Values from experiment

According to lab measurements, CuH6C6BrNO4 (P21/c, Z = 4, 173 K, diffraction) has a cell volume V of 865 Å³.
In the laboratory, Np3Se4 (Th3P4 type, I-43d, 28 atoms per cell) shows a cell volume V of 688 Å³.
In the laboratory, SrPd2Sb2 (CaBe2Ge2 type, P4/nmm, Z = 2, polycrystal, 298 K, 1.4 K superconducting phase (LSP), powder XRD) shows a cell volume V of 230 Å³.
According to lab measurements, YbSe2 (Cu2Sb type, P4/nmm, Z = 2) has a cell volume V of 128 Å³.
In the laboratory, Na2Ca2C3O9 (Amm2, Z = 2, 293 K, diffraction) shows a cell volume V of 392 Å³.
In the laboratory, Ho (hcp, P63/mmc, 2 atoms per cell) shows a cell volume V of 62 Å³.
In the laboratory, MnCO3 (calcite type, R-3c, hexagonal axes, Z = 6) shows a cell volume V of 309 Å³.
In the laboratory, La3AlN (cubic, Pm-3m, 5 atoms per cell, nitrogen-deficient) shows a cell volume V of 130 Å³.
In the laboratory, Ba4Ir3O10 (P21/c, 34 atoms per cell, diffraction) shows a cell volume V of 510 Å³.
In the laboratory, PbF2 (Fm-3m, 12 atoms per cell, diffraction) shows a cell volume V of 209 Å³.
According to lab measurements, CCl3 (Pnma, Z = 8, 10 K, diffraction) has a cell volume V of 704 Å³.
In the laboratory, CuBe (γ, CsCl type, Pm-3m, 2 atoms per cell, equilibrium precipitate in Cu-Be alloy) shows a cell volume V of 20 Å³.